Simulation summary

melt-quenched amorphous Te0.58Ge0.36Sb0.06 | hybrid DFT (HSE06) (remark: a learned potential made the glass) | calculated bandgap energy with band tails omitted 1.212 eV
WRuAl in Cmcm, #63 | DFT (r2SCAN) | abs. cross section per particle volume (small sphere in water, 400–700 nm) 9.1 μm²/μm³ | abs. cross section per particle volume (small sphere in water, 700–1350 nm) 5.2 μm²/μm³
BaMgPdCd in R3m, #160 | DFT (r2SCAN) | near-Fermi-level density of states (DOS, window half-width ≈ 0.2 eV) 0.595 states/eV per atom | Fermi-surface average of v_F 5.268 10⁵ m/s
PuVO3 in P21/c | r2SCAN+U | Bader volume averaged over Pu sites 17.1 Å3 | Bader volume averaged over V sites 7.6 Å3 | Bader volume averaged over O sites 11.5 Å3
KBiHgSe3 in P21/m | r2SCAN+rVV10 | Bader partial charge averaged over K sites 0.82 e | Bader partial charge averaged over Bi sites 1.16 e | Bader partial charge averaged over Hg sites 0.32 e | Bader partial charge averaged over Se sites -0.77 e
Ba3Gd2O7 in I4/mmm, #139 | DFT (r2SCAN) | real part of the dielectric constant at a wavelength of 633 nm -0.62 | absorptive part ε_2 of the complex permittivity for 633 nm light 0.78
CaMnO3 in Cmcm, #63 | r2SCAN+U | energy above the ground-state hull 21 meV per atom | ρ_calc 4.61 g cm⁻³
cervantite (SbO2), T = 600 K | DFT (r2SCAN) | κ_ph ∥ a 3.6 W/m·K | lattice thermal conductivity along the b axis 2.8 W/m·K | lattice thermal conductivity κ_l in the c direction 2.5 W/m·K
Mg2HfO4 in C2/m, #12, F-for-O substitution (F_{O}), on the 4i (0.16, 0, 0.32) site | r2SCAN with HSE06 band edges (remark: further charges may be stable) | E_ZPL (hole capture, initial charge 0) 4.85 eV | E_rel (h⁺ capture at q = 0) 1.17 eV | average phonon energy for hole capture in charge state 0 66 meV | S (Huang–Rhys, lower bound) for h⁺ capture at q = 0 17.8 | classical activation energy for non-radiative capture of a hole by the defect with charge 0 2.90 eV | luminescence band maximum for radiative capture of a hole by the defect with charge 0 3.68 eV
half-Heusler ZrCoSb, T = 600 K | DFT (r2SCAN) | force from third-order IFCs as % of that from second-order IFCs at classical thermal displacements 16 | percentage share of four-phonon interactions in the scattering of heat-conducting phonons 10 | coherences' conductivity κ_C as a percentage of total lattice thermal conductivity 1
Sn2P2Se6 in P21/c, Se vacancy, site 4e at 0.1 0.19 0.94 | r2SCAN+rVV10 with HSE06 band edges | FWHM at room temperature of the luminescence from hole capture by a centre of charge -2 0.35 eV
NaTa(BO3)2 in R-3, #148 | DFT (r2SCAN) | ρ_calc 4.88 g cm⁻³ | energy above the convex hull of competing phases 20 meV per atom | cohesive energy (E_coh) 6.58 eV atom⁻¹
ScZr2Cu in Immm | DFT (r2SCAN) | Sc 3d orbital occupancy per atom 1.8 | centroid of the occupied Sc 3d PDOS (E_F = 0) -1.51 eV | Zr 4d orbital occupancy per atom 3.3 | centroid of the occupied Zr 4d PDOS (E_F = 0) -1.52 eV | Cu 3d orbital occupancy per atom 9.7 | centroid of the occupied Cu 3d PDOS (E_F = 0) -3.34 eV
SrThV2O8 in I-4m2, #119 | DFT (r2SCAN) | band gap pressure coefficient 8.6 meV/GPa | calculated change in band gap per unit volumetric strain -0.99 eV | calculated V(∂E_g^dir/∂V) -0.99 eV | hydrostatic bulk modulus 115 GPa
ordered Mg0.5Hg0.5Se in P3m1, #156, Se on the Hg site (Se_{Hg}) | hybrid DFT (HSE06) (remark: further charges may be stable) | (+2/+1) charge transition level above the VBM 0.38 eV | (+2/+1) charge transition level below the CBM 0.77 eV | (+1/0) charge transition level above the VBM 0.45 eV | (+1/0) charge transition level below the CBM 0.69 eV
Li4NH in I41/a, #88, T = 300 K | DFT (r2SCAN) | frequency below which phonons contribute 50% of κ_L 105 cm^-1 | frequency below which phonons contribute 90% of κ_L 282 cm^-1
AlPSeS3 in P-4 | HSE06+D3 | calculated VBM–CBM gap 2.76 eV
C14H11Br2N3O2 in P-1 | r2SCAN+rVV10 shifted to the HSE06 gap | refractive index in the long-wavelength limit 1.82 | ε_∞ 3.30 | RI at 589 nm 1.89 | birefringence in the long-wavelength limit 0.330 | 589 nm birefringence 0.412 | Abbe number V_d 14
LuB2C2(100) slab in P4/mbm, #127, terminated by Lu over B and, on the other side, terminated by B over C | DFT (r2SCAN) | average surface formation energy 2.42 J/m² | isotropic part of the mean tensile surface stress 0.2 N/m
AgGa3As2Se2 in P-4m2, #115 | DFT (r2SCAN) | bulk-to-shear modulus ratio 2.25 | compressional wave velocity 4.32 km/s | sound velocity v_T (shear mode) 2.28 km/s | average acoustic velocity 2.55 km/s | Debye temperature 264 K | minimum lattice thermal conductivity κ_min 0.60 W/m·K
FeRuIr4 in Pmmm, #47 | DFT (r2SCAN) (remark: metallic, and in good metals electrons carry most of the heat) | bulk-to-shear modulus ratio 1.80 | compressional wave velocity 5.50 km/s | sound velocity v_T (shear mode) 3.11 km/s | average acoustic velocity 3.45 km/s | Debye temperature 429 K | minimum lattice thermal conductivity κ_min 1.1 W/m·K
Cu2BeSnSe4 in I-4, (103) surface, ending in half a plane of Sn over Se, from the bulk band edges | DFT (r2SCAN) | surface IP 5.17 eV
Zr4SnC2S in P-6m2, #187 | DFT (r2SCAN) | color coordinate L* 74 | a* value 2 | b* 3 | chroma in the CIE L*a*b* colour space 3
Co2Si in P63/mmc, #194 | PBEsol+SOC | near-Fermi-level density of states (DOS, window half-width ≈ 0.2 eV) 0.893 states/eV per atom
In2HfSe3 in P21/m, #11 | r2SCAN+rVV10 | energy above the ground-state hull 47 meV per atom | cohesive energy (E_coh) 4.29 eV atom⁻¹ | ρ_calc 6.64 g cm⁻³ | SOC-corrected formation energy -0.939 eV atom⁻¹
ScCoNiGa in F-43m, #216 | DFT (r2SCAN) | reflectance at 450 nm 44 % | reflectance at 550 nm 52 % | reflectance at 633 nm 49 % | reflectance at 650 nm 50 %
Ba2AlBiO6 in Fm-3m, #225, keeping the Ba2ScBiO6 lattice | hybrid DFT (HSE06) | calculated smallest direct gap 0.309 eV
amorphous Ti0.8Lu0.2O1.9 in contact with GaN | r2SCAN with hybrid band edges (remark: a learned potential made the glass; this method failed a lab check: barrier for electrons) | electron injection barrier 0.69 eV
AuSn in P21/m | DFT (r2SCAN) | Au-projected mean phonon frequency 68 cm^-1 | Sn-projected mean phonon frequency 92 cm^-1
K3(B12H12)Cl in R-3m, #166 | DFT (r2SCAN) | energy above the ground-state hull 7 meV per atom | cohesive energy (E_coh) 4.32 eV atom⁻¹ | ρ_calc 1.58 g cm⁻³
CaB5O8(OH)·H2O in P21/c, #14 | r2SCAN+rVV10 | energy above the ground-state hull 8 meV per atom | cohesive energy (E_coh) 6.04 eV atom⁻¹ | ρ_calc 2.39 g cm⁻³
omega-Zr, nonmagnetic calculation | DFT (r2SCAN) | average volume per atom 23.1 A^3/atom; vs experiment: Zr (Im-3m): volume 23.72 Å³/atom (diffraction)